Simulation summary

According to r²SCAN, Ca3TlH4 (P4/mmm) has a volume of 17 Å³/atom.
According to EAM (force field), B2 AlCo (+0.75% strain applied along the [110] axis) has a lowest zone-centre optic mode frequency (negative when imaginary) of 362.5 cm-1.
At the HSE03 level, the (110) facet of AlN (F-43m) (d_slab = 9.3 Å) shows a surface EA of 2.9 eV. Measurements on AlN (phase not stated) find a surface electron affinity of 1.9 eV (clean surface, approximate).
At the HSE06 with spin-orbit coupling level, AlZnSbTe (Pmn21) shows an Eg^dir − Eg (HSE06+SOC) of 0.04 eV.
At the r²SCAN level, rocksalt LiBr (Fm-3m) shows a calculated VBM–CBM gap of 6.1 eV. In experiments on it, the band gap is 7.6 eV (NaCl structure).
At the GGA-PBE level, KB2F7 (P-421m) shows a magnetic moment of 0.0 μ_B/atom.
At the WC level, Al2AsSb (P-4m2) (at p = 4 GPa) shows a direction-averaged hole mass mh (harmonic mean) of 0.206 m0.
At the PET-MAD-S 1.6+D3(BJ) (machine-learned potential) level, a sheet of ScSbSe2Te (two layers, parallel, Te over a deeper Se) shows a bilayer E_bind per unit area of 0.442 J/m2.
At the r2SCAN+rVV10 level, KLa2I5 (I4/mcm) shows a ΔEf of -1.6 eV per atom.
At the PET-OMAD-S+D3(BJ) (machine-learned potential) level, GaAs (-1.5% strain applied along the [001] axis) shows an E(ε) − E(0) of 0.985 meV atom⁻¹ and an applied uniaxial stress (σ > 0 for tension) of -0.960 GPa.
According to HSE, Rb3P7 (P41) has a calculated VBM–CBM gap of 3.1 eV.
At the r²SCAN level, Pb3Cs5F15 (R3m) shows a calculated direct band gap of 2.18 eV.
At the r2SCAN+U level, TiF3 (C2/c) shows a crystallographic density Dx of 3.12 g/cm3 and a decomposition energy (negative if stable) of -182 meV atom⁻¹. In the lab, TiF3 (hexagonal, R-3c) shows a density of 2.98 g/cm³ (298 K).
According to HSEsol, HgTe (F-43m) has a calculated VBM–CBM gap of 0.0 eV. In experiments on it, the band gap is 0.0 eV (zincblende, 298 K, zero-gap, direct).
At the r²SCAN level, Cu12Li18P13 (R3) (wavelength: 633, thickness: 10) shows a minimum plasma energy over polarizations of 3.22 eV, a ratio of the second-largest to the largest principal plasma energy of 1, a transparency bandwidth above the lowest plasmon energy of 0.64 eV, an optical reflectivity at a wavelength of 633 nm of 57 %, a LSPR quality factor −ε′/ε″ (λ = 633 nm) of 1.48 and a L* value of 46.
According to PBEsol+DMFT at 600 K, GaNiAcLaO6 (Cm) (double counting: following, kelvin: 600) has a share of the density of states projected onto magnetic ions at the poorer edge of that gap of 0.0 %.
At the GGA-PBEsol level, Mg2LaCa (Fm-3m) shows a ΔEf of -0.1 eV per atom.
At the r²SCAN level, BaMg2Se2S (Cmc21) shows a ΔEf of -1.7 eV per atom.
According to r²SCAN, Co2ZnIn5 (Pnnm) has a magnetic moment of 0.1 μ_B/atom.
According to WC, YLaO3 (P3m1) (at p = 3 GPa) has a conduction-band effective mass of 1.00 m0.
At the GGA-PBEsol level, Sn2NaAs2 (R-3m) shows a phonon-limited resistivity along the most conductive direction at 300 K of 76.08 micro-ohm cm, a ratio of the largest to the smallest principal resistivity of 2.50, a ρph(77 K) from Ziman's resistivity formula of 21.42 micro-ohm cm, a temperature coefficient of the phonon-limited resistivity at 300 K of 0.34 % per K, an electron mean free time in the Drude model at 300 K of 6.2 fs and a PBEsol plasma energy of 2.89 eV.
At the r2SCANh level, Ba3InO4Cl (P-43m) shows a calculated direct band gap of 3.88 eV, a crystallographic density Dx of 5.14 g/cm3 and a decomposition energy (negative if stable) of 218 meV atom⁻¹.
At the LDA level, a two-dimensional structure of alpha-GeSe (1-layer) shows a cleaving energy of 0.4 J/m2.
At the r2SCAN+D4 level, PtS (P42/mmc) shows a magnetic moment of 0.0 μ_B/atom.
At the r2SCAN+rVV10 level, AgTlTe (P63/mmc) shows a crystallographic density Dx of 8.35 g/cm3, an atomization energy per atom of 2.90 eV per atom and a total density of states (TDOS) at EF of 0.002 per eV per atom.
According to r2SCAN+rVV10, alpha-B2O3 has a crystallographic density Dx of 2.61 g/cm3, a decomposition energy (negative if stable) of -1860 meV atom⁻¹ and an atomization energy per atom of 6.81 eV per atom. In experiments on it, the density is 2.56 g/cm³ (B2O3-I (hexagonal)) and the cohesive energy is 6.4718 eV per atom (hexagonal, 0 K).
At the constrained RPA (on PBEsol's bands without spin) level, Fe2PbF6 (C2/c) shows a cRPA Hubbard U for the frontier d bands of 6.2 eV, a cRPA Hund's coupling J for the frontier d bands of 0.59 eV and a U/W (cRPA, frontier d bands) of 4.17.
At the GGA-PBEsol level, PbSb2O6 (P-31m) (at p = 6 GPa) shows a volume of 14 Å³/atom. When PbSb2O6 (P-31m) at ambient pressure is measured, the volume is 14.54 Å³/atom (diffraction).
According to r²SCAN, ZnBaAsH (P4/nmm) has a crystallographic density Dx of 5.43 g/cm3, a decomposition energy (negative if stable) of 81 meV atom⁻¹ and an atomization energy per atom of 2.97 eV per atom.
At the r2SCAN, from the optical spectrum level, AuMg2Li (F-43m) shows a Drude plasma frequency of 7.59 eV.
At the MS2 level, antifluorite Rb2S (Fm-3m) (+1.6% biaxial strain in the (001) plane) shows a calculated direct band gap of 2.693 eV.
At the r2SCAN+U level, MnO2H (P1) shows a volume of 9 Å³/atom. When MnO2H (Pnma) is measured, the volume is 8.72 Å³/atom (diffraction).